Simulation summary

With rev-vdW-DF2, we obtain for InGa2TeSe2 (space group P3m1) (at 1 GPa) a cell volume per atom of 27.4 Å³ per atom.
With PBEsol, we obtain for NaInGeO4 (space group I-4) a cell volume per atom of 16.2 Å³ per atom.
With EAM (force field), we obtain for cubic ZrAuAl (space group F-43m, #216) a cell volume per atom of 22.7 Å³ per atom.
Calculations on Hf4Co (space group I4/m) (at 6 GPa) with SevenNet-0 (machine-learned potential) yield a cell volume per atom of 18.8 Å³ per atom.
With SCAN+rVV10, we obtain for tetragonal Hf4ZrBN4 (space group I4/m, #87) a cell volume per atom of 11.9 Å³ per atom.
Calculations on rhombohedral Pb8NiSi6O21 (space group R-3c, #167) with r2SCAN yield a cell volume per atom of 14.6 Å³ per atom.
Calculations on monoclinic GaB4As5 (space group Cm, #8) with LDA yield a cell volume per atom of 14.8 Å³ per atom.
With r2SCAN, we obtain for trigonal Tl2TcF6 (space group P-3m1, #164) a cell volume per atom of 16.5 Å³ per atom.
Calculations on triclinic Ag2CdSiTe3Se (space group P1, #1) with r2SCAN+rVV10 yield a cell volume per atom of 29.5 Å³ per atom.
Calculations on cubic Ni3Ir (space group Pm-3m, #221) with r2SCAN yield a cell volume per atom of 11.7 Å³ per atom.
With r2SCAN+rVV10, we obtain for orthorhombic CdPaI2F6 (space group Cmmm, #65) a cell volume per atom of 22.9 Å³ per atom.
With r2SCAN, we obtain for tetragonal SrCu2SiP (space group I4mm, #107) a cell volume per atom of 16.9 Å³ per atom.
With r2SCAN, we obtain for monoclinic Pt10NiPd (space group P2/m, #10) (remark: doubtful) a cell volume per atom of 15.2 Å³ per atom.
With PBEsol, we obtain for tetragonal Pt2NiAl3 (space group P-4m2, #115) (at 8 gigapascals) a cell volume per atom of 15.6 Å³ per atom.
Calculations on rhombohedral PtSn3S8 (space group R-3m, #166) with r2SCAN+rVV10 yield a cell volume per atom of 22.5 Å³ per atom.
With r2SCAN, we obtain for orthorhombic La3NbO4S3 (space group Pna21, #33) a cell volume per atom of 18.2 Å³ per atom.
With r2SCAN+rVV10, we obtain for orthorhombic SrI2·H2O (space group Pnma, #62) a cell volume per atom of 22.4 Å³ per atom.
With r2SCAN, we obtain for Ti7TaC8 (space group Fm-3m) a cell volume per atom of 10.3 Å³ per atom.
With LDA, we obtain for triclinic Cs2SeSO5 (space group P1, #1) a cell volume per atom of 21.1 Å³ per atom.
With r2SCAN, we obtain for Sm3Ru (space group Pnma) a cell volume per atom of 28.1 Å³ per atom.
With r2SCAN, we obtain for orthorhombic Ag3InGeO5 (space group Amm2, #38) a cell volume per atom of 13.5 Å³ per atom.
With TM, we obtain for Hf2Zr2C3O (space group R-3m) (at 15 GPa) a cell volume per atom of 11.7 Å³ per atom.
Calculations on Li3PaNp2Te6 (space group C2/m) with r2SCAN+rVV10 yield a cell volume per atom of 29.5 Å³ per atom.
Calculations on tetragonal La2IrCu (space group P4/mmm, #123) with r2SCAN yield a cell volume per atom of 23.8 Å³ per atom.
With r2SCAN, we obtain for TiHf2VO8 (space group C222) (+1% biaxial strain in the (100) plane) a cell volume per atom of 12.7 Å³ per atom.
Calculations on hexagonal NaTlSe2 (space group P-6m2, #187) with SCAN+rVV10 yield a cell volume per atom of 28.4 Å³ per atom.
As measured, C2H3N3S (P21/c) has a volume of 11.33 Å³/atom (120 K, diffraction). With r2SCAN+rVV10, we obtain for C2H3N3S (space group P21/c) a cell volume per atom of 10.8 Å³ per atom.
Calculations on orthorhombic Sr3In5 (space group Cmcm, #63) with r2SCAN yield a cell volume per atom of 31.3 Å³ per atom.
With r2SCAN, we obtain for Pd3Pt2Zn (space group Cmmm) a cell volume per atom of 14.7 Å³ per atom.
Calculations on TaMoSe2Te2 (space group P3m1) with r2SCAN+rVV10 yield a cell volume per atom of 24.0 Å³ per atom.
With HSE06, we obtain for rhombohedral Na6LaBi3 (space group R-3m, #166) a cell volume per atom of 28.7 Å³ per atom.
Measurements on unstrained CuS (P63/mmc) find a volume of 17.01 Å³/atom (diffraction). With r2SCAN+D3(BJ)-ATM, we obtain for hexagonal CuS (space group P63mc, #186) (under biaxial strain of -1.2% in the (0001) plane) a cell volume per atom of 16.8 Å³ per atom.